Calculated properties

## AuGeY (space group P63mc)
SCAN results
longitudinal elastic wave velocity: 4.22 km s⁻¹
S-wave velocity VS: 2.28 km s⁻¹
TD: 274 K
experiment: Debye temperature 289 K (calorimetric, T^3 term of the low-temperature specific heat)

## amorphous Si84Ba6Al5B5 oxynitride with 22% N
r2SCAN+rVV10 results
remark: a learned potential made the glass
longitudinal acoustic velocity: 5.90 km s⁻¹
transverse sound speed cT: 3.53 km s⁻¹